Simulation summary

Calculations on K2Mo3As3 [P-6m2, hexagonal] with r²SCAN+rVV10 yield a computed band-gap energy of 0.00 eV.
Calculations on Ca2RuPt3Ge4 [P-4m2, tetragonal] with DFT-r2SCAN yield a single-crystal elastic constant C11 of 181 GPa, a single-crystal elastic constant C12 of 92.9 GPa, a single-crystal elastic constant C13 of 106 GPa, a single-crystal elastic constant C33 of 180 GPa, a single-crystal elastic constant C44 of 45.7 GPa and a single-crystal elastic constant C66 of 57.3 GPa.
With DFT-r2SCAN, we obtain for NbV2Ga4 [I4/mmm, tetragonal] an occupation n_4d per Nb atom of 4.4, an EF-referenced center of mass of the occupied Nb 4d partial DOS of -1.97 eV, an occupation n_3d per V atom of 4.0, an EF-referenced center of mass of the occupied V 3d partial DOS of -1.96 eV, an occupation n_4s per Ga atom of 1.0 and an EF-referenced center of mass of the occupied Ga 4s partial DOS of -7.49 eV.
Calculations on ilmenite-type MgGeO3 with DFT-r2SCAN (remark: without LO-TO splitting) yield a highest phonon wavenumber at q = 0 (without LO–TO splitting) of 714 cm^-1. Experiment gives it a highest zone-centre phonon of 722 cm⁻¹ (powder, Raman and infrared spectroscopy).
Calculations on the point defect Co_Hf in orthorhombic SrHfO3 [Pnma, orthorhombic] with r²SCAN with HSE06 band edges yield a photoluminescence linewidth at 300 K for recombination of a conduction-band electron with the defect in charge state 0 of 0.56 eV.
With DFT-r2SCAN, we obtain for K2Sr2UO6 [C2/m, monoclinic] an E above hull of 28 meV/atom, a cohesive energy Ec of 5.42 eV atom⁻¹, a density ρ of 4.63 g cm⁻³ and an E_form (SOC) of -2.914 eV atom⁻¹.
Calculations on HgMg4Se2Te3 [R3m, rhombohedral] ([11-20] axis strained uniaxially by +1.6%) with DFT-r2SCAN yield a conduction-band effective mass of 0.15 m_0.
With r²SCAN+rVV10, we obtain for Ho6FeSb2 [P-62m] an avg. Im ε_inter for λ from 800 to 2500 nm of 30.
With r²SCAN+U, we obtain for K3V2MoO8 [P-3m1, trigonal] an E above hull of 0.0 meV/atom and a density ρ of 3.48 g cm⁻³.
With r²SCAN+U+rVV10, we obtain for CrUI6 [C2/m] a magnetic moment of 0.75 μB per atom.
With DFT-HSE06, we obtain for MgSnF6 [Fm-3m, cubic] (16 GPa) a computed band-gap energy of 8.55 eV.
With r²SCAN+rVV10, we obtain for C7H8AuBrN2 [P-1, triclinic] a computed min. direct gap (incl. SOC) of 3.36 eV.
Calculations on MgNi2P [Pnma, orthorhombic] with DFT-r2SCAN yield a ΔEf of -0.58 eV atom⁻¹.
Calculations on Fe5Si [Cmmm, orthorhombic] with DFT-r2SCAN yield an average Bader volume of Fe of 11.2 Å³ and an average Bader volume of Si of 13.2 Å³.
Calculations on Al2SbP [I-42d] with strained cells' levels (r²SCAN, without spin-orbit coupling) yield a deformation potential constant for holes of 1.9 eV.
Calculations on La5Pt4AuAl15 [I4mm, tetragonal] with DFT-r2SCAN yield a mean atoms-in-molecules (AIM) charge on La of 1.48 e, a mean atoms-in-molecules (AIM) charge on Pt of -3.52 e, a mean atoms-in-molecules (AIM) charge on Au of -3.05 e and a mean atoms-in-molecules (AIM) charge on Al of 0.65 e.
Calculations on Y2Pt4CuGe3 [P-4m2, tetragonal] with DFT-r2SCAN yield a CIELAB lightness of 73, an a* value of 4, a CIE 1976 b* coordinate of 6 and a chroma C* of 8.
With r²SCAN+rVV10, we obtain for Y3BiO6 [Pca21, orthorhombic] a V/N of 15.4 Å3/atom.
Calculations on NaTl2AgSe2 [Ibam] with r²SCAN+rVV10 yield an occupation n_6s per Tl atom of 1.9, a centre of gravity of the occupied Tl 6s states with respect to the top of the valence band of -4.88 eV, an occupation n_6p per Tl atom of 1.1, an occupation n_4d per Ag atom of 9.8, a centre of gravity of the occupied Ag 4d states with respect to the top of the valence band of -3.64 eV and an occupation n_4p per Se atom of 4.8.
With r²SCAN+rVV10, we obtain for C4H15NO12Si5 [P21, monoclinic] an occupation n_2p per N atom of 2.3, a centre of gravity of the occupied N 2p states with respect to the top of the valence band of -5.05 eV, an occupation n_1s per H atom of 0.6, a centre of gravity of the occupied H 1s states with respect to the top of the valence band of -4.42 eV, an occupation n_3p per Si atom of 0.9 and a centre of gravity of the occupied Si 3p states with respect to the top of the valence band of -4.78 eV.
With DFT-r2SCAN, we obtain for Sc2W3O12 [Pbcn, orthorhombic] an energy separation between the two highest valence bands of 0.00 eV.
With MS2, we obtain for Ni3B [Pnma, orthorhombic] a ΔEf of -0.15 eV atom⁻¹. Measurements on it find a formation enthalpy of -88.9 kJ/mol (orthorhombic, 298 K).
With DFT-r2SCAN, we obtain for Ta3W2Ir [P4/mmm, tetragonal] an avg. Im ε_inter for λ from 800 to 2500 nm of 53.
Calculations on electrons as charge carriers in Y3AlC3 [Pmma, orthorhombic] with r²SCAN + spin-orbit coupling (remark: The undoped crystal's own electrons and holes change the coefficient by 10 μV/K or more up to 10²¹ per cm³ at 300 K, up to 10²¹ at 600 K and up to 10²¹ at 900 K, and the second set's often at heavier doping and lower temperature too. Those values, of which some even have their sign reversed, hang on the overlap, and on giving electrons and holes the same relaxation time. r2SCAN can close a real gap. HSE06 gives these bands no gap) yield a Seebeck coefficient α for a doping density of 1e+19/cm³ at 600 K of 1 μV/K, a Seebeck coefficient α for a doping density of 1e+20/cm³ at 600 K of 1 μV/K and a Seebeck coefficient α for a doping density of 1e+21/cm³ at 600 K of 4 μV/K.
With r²SCAN+U, scaled to measurement, we obtain for Sr2CdTeO6 [P21/c, monoclinic] a Mn²⁺ emission energy (r2SCAN+U) of 2.21 eV.
Calculations on CaScMg2Pd4 [R-3m, rhombohedral] with DFT-r2SCAN yield a wavelength of the reflectance dip of 570 nm and a reflectance R(λ_dip) of 50 %.
With DFT-r2SCAN, we obtain for MnFe3Al4 [P4/mmm] a V/N of 13.0 Å3/atom.
Calculations on BaBiO2I [Cmcm, orthorhombic] with DFT-r2SCAN yield a ΔEf of -2.07 eV atom⁻¹.
With HSE06 + spin-orbit coupling, we obtain for holes in high-pressure clinoenstatite (MgSiO3) [C2/c] a Seebeck coefficient α for a doping density of 1e+18/cm³ at 600 K of 779 μV/K, a Seebeck coefficient α for a doping density of 1e+19/cm³ at 600 K of 581 μV/K, a Seebeck coefficient α for a doping density of 1e+20/cm³ at 600 K of 383 μV/K and a Seebeck coefficient α for a doping density of 1e+21/cm³ at 600 K of 188 μV/K.
With r²SCAN+SOC, we obtain for the point defect V_Au^{×} (site 2 of 2) in Au6AgSn [P-6m2, hexagonal] (relative to the pure elements, supercell of 24 atoms) (remark: doubtful: it includes the strain energy of another functional's geometry) a formation enthalpy of 0.26 eV.
Calculations on Ce(CN2)F [Cmcm, orthorhombic] with DFT-r2SCAN yield a F-site Vzz of -4.60 ×10²¹ V/m² and a quadrupole asymmetry parameter for fluorine of 0.45.
Calculations on Ba(NO2)2·H2O [P65, hexagonal] with DFT-r2SCAN yield an E above hull of 103 meV/atom, a cohesive energy Ec of 4.17 eV atom⁻¹ and a density ρ of 3.22 g cm⁻³. Experiment gives Ba(NO2)2·H2O (P65) a density of 3.173 g/cm³ (303 K).